First-principles data

r2SCAN+SOC gives tetragonal AuCsI3 perovskite a r²SCAN bandgap including SOC of 0.50 eV. Experiment gives it a band gap of 1.06 eV (powder, optical absorption edge).